Formula  Space group  Case  Theory  Result  expt.
hexagonal diamond Si  P63/mmc  -  GGA-PBEsol  elastic modulus C33 211.1 GPa; elastic modulus C44 47.32 GPa; Voigt-Reuss-Hill Poisson ratio ν_VRH 0.235; empirically predicted hardness HV 9.127 GPa; longitudinal acoustic velocity (polycrystalline average) 8.655 km/s; speed of sound (shear waves, polycrystal) 5.093 km/s  Si (Fd-3m): longitudinal speed of sound 8.95 km/s (298 K, isotropic average from elastic moduli), transverse speed of sound 5.34 km/s; Si (cubic, Fd-3m): Poisson's ratio 0.28; Si (diamond, Fd-3m): Knoop hardness 1150 kgf/mm² (300 K)
AlSrGeH  No. 156  -  GGA-PBEsol  elastic modulus C33 60.80 GPa; elastic modulus C44 43.28 GPa; Voigt-Reuss-Hill Poisson ratio ν_VRH 0.181; longitudinal acoustic velocity (polycrystalline average) 5.106 km/s; speed of sound (shear waves, polycrystal) 3.186 km/s; Debye temperature from elastic wave velocities 393.6 K  -
Ga3PAs2  No. 156  -  GGA-PBEsol  elastic modulus C33 153.4 GPa; elastic modulus C44 40.93 GPa; Voigt-Reuss-Hill Poisson ratio ν_VRH 0.241; empirically predicted hardness HV 6.983 GPa; longitudinal acoustic velocity (polycrystalline average) 5.235 km/s; speed of sound (shear waves, polycrystal) 3.057 km/s  -
zircon-type lutetium orthovanadate  -  -  GGA-PBEsol  elastic modulus C33 317.3 GPa; elastic modulus C44 46.51 GPa; Voigt-Reuss-Hill Poisson ratio ν_VRH 0.334; longitudinal acoustic velocity (polycrystalline average) 5.907 km/s; speed of sound (shear waves, polycrystal) 2.946 km/s; Debye temperature from elastic wave velocities 421.9 K  -
SnGaSrH  No. 156  -  GGA-PBEsol  elastic modulus C33 53.34 GPa; elastic modulus C44 32.64 GPa; Voigt-Reuss-Hill Poisson ratio ν_VRH 0.195; longitudinal acoustic velocity (polycrystalline average) 4.058 km/s; speed of sound (shear waves, polycrystal) 2.497 km/s; Debye temperature from elastic wave velocities 296.0 K  -
Al3HfB8  No. 191  -  GGA-PBEsol  elastic modulus C33 403.6 GPa; elastic modulus C44 71.72 GPa; frequency of the highest optical mode at Γ in the computed cell 963.0 1/cm; enthalpy of mixing ΔH_mix from the P6/mmm end members HfB2 and AlB2 81.71 meV/atom; Voigt-Reuss-Hill Poisson ratio ν_VRH 0.258; longitudinal acoustic velocity (polycrystalline average) 8.261 km/s  -
dolomite MgCaC2O6  No. 148  at 12 GPa  GGA-PBEsol  elastic modulus C33 156.2 GPa; elastic modulus C44 55.87 GPa; Voigt-Reuss-Hill Poisson ratio ν_VRH 0.339; longitudinal acoustic velocity (polycrystalline average) 8.351 km/s; speed of sound (shear waves, polycrystal) 4.118 km/s; Debye temperature from elastic wave velocities 648.1 K  MgCaC2O6 (R-3) at ambient pressure: C44 40.5 GPa (Brillouin scattering), Debye temperature 602.5 K (single crystal, 298 K, from elastic constants, Hill average from single-crystal elastic constants, ultrasonic pulse); MgCaC2O6 (dolomite, R-3) at ambient pressure: C33 113 GPa (298 K), longitudinal speed of sound 7.11 km/s, transverse speed of sound 4.23 km/s (isotropic polycrystalline average); MgCaC2O6 (R-3) at ambient pressure: Poisson's ratio 0.293 (295 K, Voigt-Reuss-Hill average of measured elastic constants)
BAlN2  No. 156  -  GGA-PBEsol  elastic modulus C33 640.1 GPa; elastic modulus C44 120.3 GPa; Voigt-Reuss-Hill Poisson ratio ν_VRH 0.261; empirically predicted hardness HV 21.71 GPa; longitudinal acoustic velocity (polycrystalline average) 11.55 km/s; speed of sound (shear waves, polycrystal) 6.571 km/s  -
Al2GaP3  No. 119  -  GGA-PBEsol  elastic modulus C33 129.3 GPa; elastic modulus C44 61.49 GPa; Voigt-Reuss-Hill Poisson ratio ν_VRH 0.265; empirically predicted hardness HV 7.243 GPa; longitudinal acoustic velocity (polycrystalline average) 7.140 km/s; speed of sound (shear waves, polycrystal) 4.036 km/s  -
Ru3Al2Ti  No. 123  -  GGA-PBEsol  elastic modulus C33 370.8 GPa; elastic modulus C44 99.08 GPa; ħω_p (directional average) 6.082 eV; ħω_p,ab 6.216 eV; unscreened plasma frequency along c 5.806 eV; directionally averaged resistivity–mean free path product 7.598 10⁻¹⁶ Ω m²  -
Nb2ZrCN2  No. 139  -  GGA-PBEsol  elastic modulus C33 685.4 GPa; elastic modulus C44 116.5 GPa; ħω_p (directional average) 7.396 eV; ħω_p,ab 8.383 eV; unscreened plasma frequency along c 4.852 eV; directionally averaged resistivity–mean free path product 7.265 10⁻¹⁶ Ω m²  -
ZnCdSSe  No. 160  -  GGA-PBEsol  elastic modulus C33 115.5 GPa; elastic modulus C44 18.78 GPa; Voigt-Reuss-Hill Poisson ratio ν_VRH 0.342; longitudinal acoustic velocity (polycrystalline average) 4.183 km/s; speed of sound (shear waves, polycrystal) 2.050 km/s; Debye temperature from elastic wave velocities 239.5 K  -